DFT results

Crystal  Space group  System  measured  Theory  Remark  Result
LaCo4B  P6/mmm  -  -  DFT-r2SCAN  -  (ρλ)_max (worst transport axis) 20.6 ×10⁻¹⁶ Ω m²; spin polarization of the current 37 %
oxygen  Cmcm  -  -  rVV10  -  lowest ω_opt(Γ) (< 0 if imaginary) 107.2 cm-1
TiHfCu  I4/mmm  random substitutional alloy  -  DFT-r2SCAN  -  heat of mixing 24.6 meV atom⁻¹; interaction parameter Ω 0.147 eV per shared site; crystallographic density Dx 9.49 g/cm3; excess volume relative to Vegard's law 0.6 %
BaAuGa2Si  I4mm  -  -  DFT-PBEsol  -  electrical resistivity at 300 K 29.1 μΩ·cm
non-crystalline Ge0.21Te0.12Se0.47S0.2  -  -  -  r2SCAN+rVV10  a learned potential made the glass  average Ge Born effective charge Z* 2.54 e; average S Born effective charge Z* -1.33 e; average Se Born effective charge Z* -0.75 e; average Te Born effective charge Z* 0.76 e
carbonyl sulfide  R3m  -  -  r2SCAN+D3(BJ)  -  GH 3.98 GPa; Young's modulus (Voigt–Reuss–Hill average) 10.01 GPa; single-crystal elastic constant C11 10.97 GPa; single-crystal elastic constant C12 4.67 GPa; single-crystal elastic constant C13 0.81 GPa
Ba3Lu2O7  I4/mmm  -  -  DFT-r2SCAN  -  total magnetic moment per atom 0.17 μB per atom
Ta4VWMn2  P4/mmm  +2% biaxial strain in the (001) plane  -  GAM  -  calculated E_gap 0.00 eV
BaZnTe2O7  Ama2  Zn vacancy, in the growth that favours it most  -  r2SCAN with HSE06 band edges  -  formation energy in the -2 charge state with the Fermi level at the valence band maximum 6.65 eV
CaRh2B2  Fddd  -  -  DFT-r2SCAN  -  optical reflectivity R at 450 nm 48 %; optical reflectivity R at 550 nm 52 %; optical reflectivity R at 633 nm 47 %; optical reflectivity R at 650 nm 46 %
Ba4TiP4  P-43n  at 300 K  -  r2SCAN+rVV10  -  size of cubic forces relative to harmonic forces in per cent for classical thermal motion 18; percentage contribution of four-phonon processes to the scattering of heat-carrying phonons 5; off-diagonal contribution to lattice thermal conductivity in percent 14
MnHgCl2  C2/m  +1.6% biaxial strain in the (010) plane  -  SOGGA11-X  -  calculated E_gap 3.56 eV
CuAl2-type iron distannide  -  -  ordered moment 1.7 μB (for Fe, 5 K, magnetic structure in MAGNDATA)  optB86b-vdW  not the ground state  DOS within ~0.4 eV of EF 0.642 states/eV per atom; DOS spin polarization near EF -31.21 %; maximum atom-resolved spin moment 1.625 Bohr magnetons
AgNb0.75Sb0.25O3/potassium niobate heterojunction, (001) orientation, at the in-plane lattice constant of SrTiO3  -  -  -  a dielectric-dependent hybrid + spin-orbit coupling  -  valence band lineup (AgNb0.75Sb0.25O3 measured from KNbO3) 0.563 eV; calculated energy gap of AgNb0.75Sb0.25O3 2.557 eV; calculated energy gap of KNbO3 2.983 eV
Al2Ge2O7  C2/c  -  -  DFT-r2SCAN  -  E above hull 28 meV atom⁻¹; cohesive energy (E_coh) 5.64 eV per atom; crystallographic density Dx 4.10 g/cm3
BaPt2Ga4  Immm  -  -  DFT-r2SCAN  -  plasma energy ħω_p 5.1 eV; root mean square electron velocity on the Fermi surface 0.76 ×10⁶ m/s; total density of states at EF (spin up + spin down) 0.33 per eV per atom; Eliashberg coupling constant λ 0.39; electron–phonon transport coupling constant λtr 0.39; energy below which phonons contribute 50% of the transport coupling constant λtr 12 meV
VSeCl  C2/m  -  -  r2SCAN+rVV10  -  M_tot (monolayer) 2 μB per formula unit; layer thickness d (between outermost atomic centres) 3.19 angstrom; bulk layer spacing d 6.06 angstrom; shortest interatomic distance between layers 3.71 angstrom
LuInSi2O7  C2  -  -  DFT-r2SCAN  -  volume per atom 12.3 Å^3/atom
Sr3Ti2MoO9  C2/m  -  -  r2SCAN+U  -  E above hull 7 meV atom⁻¹; crystallographic density Dx 5.39 g/cm3
Sr3Mn2O6  R-3c  -  -  r2SCAN+U and HSE06  -  wavenumber of the most intense infrared band 458 cm-1; intensity of the strongest infrared line 1348 km/mol; total IR intensity 7901 km/mol; maximum polar LO phonon wavenumber 627 cm-1
ordered Mg0.5Cd0.5Se0.75S0.25  Pmm2  -  -  DFT-PBEsol  -  compression modulus 71 GPa
CuAl5Te8  P-42m  -  -  r2SCAN+rVV10  -  electron DOS effective mass 0.47 mₑ; effective density of states in the conduction band at room temperature 8.1e+18 per cm³; energy offset of the second conduction band from the first 0.12 eV; effective mass (holes) 0.89 mₑ; hole density-of-states effective mass 3.2 mₑ; VB effective density of states at room temperature 1.4e+20 per cm³
ScCrCl6  C2  -  -  DFT-HSE06  -  calculated E_gap 4.01 eV
ScCoGa3  Pm-3m  -  -  DFT-r2SCAN  -  E_form -0.47 eV per atom